Simulation summary

1. rock salt YN [Fm-3m, No. 225], strained +1.12% in shear between [001] and [110]: WC (remark: doubtful: the gap is so narrow that the bands may be crossed or inverted) theoretical band gap 0.09 eV [experiment: unstrained YN (Fm-3m): band gap 1.5 eV]
2. PtCrHfO6 [P42nm]: hybrid DFT (HSE06) theoretical band gap 1.55 eV
3. monoclinic Mn-Cr-Co compound MnCr$_2$Co$_3$ [C2/m, No. 12]: hybrid DFT (HSE06) theoretical band gap 0.00 eV
4. CaYMo2O6 [Pm]: hybrid DFT (HSE06) theoretical band gap 1.36 eV
5. hexagonal Sr$_3$SiO$_5$ [P6$_3$mc, No. 186]: DFT (r2SCAN) theoretical band gap 3.18 eV
6. 2H-WSe$_2$, ε$_{biax}$ = +2.25% in the (0001) plane: HSE06+D3(BJ) theoretical band gap 1.24 eV [experiment: unstrained WSe2 (2H, P63/mmc): band gap 1.3 eV (time-resolved ARPES)]
7. monoclinic Rb$_2$CrI$_5$ (rubidium chromium iodide) [Cm, No. 8]: hybrid DFT (HSE06) theoretical band gap 1.48 eV
8. M'-YTaO$_4$ [P2/c, No. 13]: r²SCAN+D4 theoretical band gap 4.59 eV [experiment: optical gap 5.1 eV (at an unstated temperature, from absorption and luminescence, on a powder)]